How well do first-principles methods describe baddeleyite (ZrO2)?

### Volume
| source | value | notes |
|---|---|---|
| lab | 11.74 Å³/atom | diffraction |
| lab | 11.73 Å³/atom | 298 K, diffraction |
| lab | 11.88 Å³/atom | diffraction |
| lab | 11.70 Å³/atom | diffraction |
| PET-OMAD-S+D3(BJ) (machine-learned potential) | 11.3 Å³/atom | calculated |
| rMS-RPBEl | 12.05 Å³/atom | calculated |
| r2SCAN+D3 | 11.69 Å³/atom | calculated |
| r2SCAN+D3(BJ)-ATM | 11.72 Å³/atom | calculated |
| HSE06 hybrid DFT | 11.71 Å³/atom | calculated |
| rVV10 | 12.18 Å³/atom | calculated |
| GGA-PBE | 12.02 Å³/atom | calculated |
| r2SCAN meta-GGA | 11.81 Å³/atom | calculated |
| rev-vdW-DF2 | 11.81 Å³/atom | calculated |
| r2SCAN+D4 | 11.72 Å³/atom | calculated |
| PBE0 | 11.71 Å³/atom | calculated |
| GGA-PBEsol | 11.63 Å³/atom | calculated |
| DFT-LDA | 11.36 Å³/atom | calculated |
| PET-OMat-S (machine-learned potential) | 12.04 Å³/atom | calculated |

### Thermal expansion at 300 K
| source | value | notes |
|---|---|---|
| lab | 8.3 10⁻⁶/K | baddeleyite (monoclinic) |
| lab | 7.72 10⁻⁶/K | monoclinic, 298 to 1323 K |
| lab | 7.7 10⁻⁶/K | monoclinic |
| GGA-PBEsol | 5.616 10⁻⁶/K | calculated |
| first-order quasi-harmonic phonons in HSE06 (with r2SCAN's k-mesh correction) | 6 10⁻⁶/K | calculated |
| r2SCAN meta-GGA | 6.1 10⁻⁶/K | calculated |
| r2SCAN, quasi-harmonic to first order | 6.1 10⁻⁶/K | calculated |
| fully quasi-harmonic phonons in HSE06 (with r2SCAN's k-mesh correction) | 6.1 10⁻⁶/K | calculated |
| PET-OMAD-S (machine-learned potential) | 5.253 10⁻⁶/K | calculated |

### Band gap
| source | value | notes |
|---|---|---|
| lab | 5.5 eV | - |
| lab | 5.83 eV | monoclinic, direct |
| HSE06 hybrid DFT | 5.21 eV | calculated |
| GW (G0W0 from r2SCAN) | 5.31 eV | calculated |
| r2SCAN meta-GGA | 4.15 eV | calculated |
| mBJ | 4.62 eV | calculated |
| GGA-PBE | 3.65 eV | calculated |
| PBE0 | 6.01 eV | calculated |
| r2SCAN+rVV10 | 4.15 eV | calculated |
| GGA-PBEsol | 3.57 eV | calculated |
| r2SCAN+D3 | 4.17 eV | calculated |
| optPBE-vdW | 3.78 eV | calculated |
| DFT-LDA | 3.53 eV | calculated |
| evGW0 | 5.80 eV | calculated |
| DD-r2SCANH | 5.94 eV | calculated |
| GW (G0W0 from HSE06) | 5.65 eV | calculated |

### Static dielectric constant
| source | value | notes |
|---|---|---|
| lab | 25 | monoclinic |
| PBE0 | 19.2 | calculated |
| GGA-PBEsol | 20.33 | calculated |
| r2SCAN+rVV10 | 19.8 | calculated |
| r2SCANh | 19.3 | calculated |
| HSE06 hybrid DFT | 19.2 | calculated |
| r2SCAN meta-GGA | 20.07 | calculated |

### Bulk modulus
| source | value | notes |
|---|---|---|
| lab | 187 GPa | single crystal, average of single-crystal elastic constants from Brillouin scattering |
| SevenNet-l3i5 (machine-learned potential) | 174.4 GPa | calculated |
| HSE06 hybrid DFT | 208 GPa | calculated |
| PET-OMAD-S (machine-learned potential) | 157.4 GPa | calculated |
| r2SCAN+D4 | 180 GPa | calculated |
| revPBE+D3 | 152 GPa | calculated |
| GGA-PBEsol | 179.9 GPa | calculated |
| r2SCAN meta-GGA | 189 GPa | calculated |
| vdW-DF-cx, Reuss's bound, as under hydrostatic pressure | 140 GPa | calculated |
| DFT-LDA | 165.3 GPa | calculated |
| optB88-vdW, Reuss's bound, as under hydrostatic pressure | 157 GPa | calculated |
| GGA-PBE | 187 GPa | calculated |
| PBE0 | 207 GPa | calculated |
| r2SCAN+D3, Reuss's bound, as under hydrostatic pressure | 154 GPa | calculated |
| HSE06+D3 | 173 GPa | calculated |

### Heat capacity at 300 K
| source | value | notes |
|---|---|---|
| lab | 13.43 cal/(mol K) | heat capacity, α, monoclinic, single crystal, 298.15 K |
| PET-OMAD-S (machine-learned potential) | 57.27 J/(K mol ZrO2) | calculated |
| r2SCAN meta-GGA | 56.61 J/(K mol ZrO2) | calculated |
| r2SCAN, quasi-harmonic to first order, at constant pressure, with the electrons' part, if any | 57 J/(K mol ZrO2) | calculated |
| GGA-PBEsol | 56.91 J/(K mol ZrO2) | calculated |
| first-order quasi-harmonic phonons in HSE06 (with r2SCAN's k-mesh correction) | 56.7 J/(K mol ZrO2) | calculated |